DFT results

Task: estimate the SevenNet-0 (machine-learned potential) result for CuAuSn (F-43m).
Answer: V/N 21 Å^3/atom

Experiment gives CdSe (P63mc) a volume of 28.05 Å³/atom (diffraction).
Task: estimate the LDA result for sphalerite-type cadmium(II) selenide.
Answer: V/N 27 Å^3/atom

Q: What does optB88-vdW give for tetragonal Au3SnBi2 (No. 139)?
A: The V/N is 26 Å^3/atom.

Task: estimate the r2SCAN result for tetragonal KCuCl2 (No. 122) ((001) plane strained biaxially by +0.75%).
Answer: V/N 24 Å^3/atom